Simulation summary

compound & symmetry & system & lab value & theory & calculated band-gap energy [eV] \\
\hline
Zn3In2Te6 & R3 & - & - & HSEsol & 1.6 \\
Ac$_{2}$C$_{2}$I & C2/c & - & - & r²SCAN+rVV10 & 0.0 \\
MgCo2Al3 & P4/mmm & - & - & DFT-r2SCAN & 0.0 \\
ZnGa$_{2}$SiN$_{4}$ & I-42m & - & - & DD-r²SCANH with spin-orbit coupling & 4.5 \\
Sr4PbS5 & I4/mmm & on the lattice of Sr4CaS5 & - & DFT-HSE06 & 1.9 \\
Cu4Ni2SiGeO10 & Cm & +1.5% uniaxial strain along [001] & - & DFT-HSE06 & 2.9 \\
indium pyrosilicate & Fd-3m & - & - & revM06 & 5.9 \\
Ca$_{2}$CoTeO$_{6}$ & P2$_{1}$/c & - & - & DFT-PBEsol & 0.2 \\
Y$_{3}$SiTe$_{2}$ & Immm & - & - & r²SCAN+rVV10 & 0.0 \\
HgCd3Se2Te2 & Cmm2 & - & - & TPSSh & 0.8 \\
copper aluminum telluride & R-3m & - & CuAlTe2 (I-42d): band gap = 2.06 eV & LDA (VWN) & 0.0 \\
SrCuGe & I4$_{1}$md & - & - & r²SCAN+SOC & 0.0 \\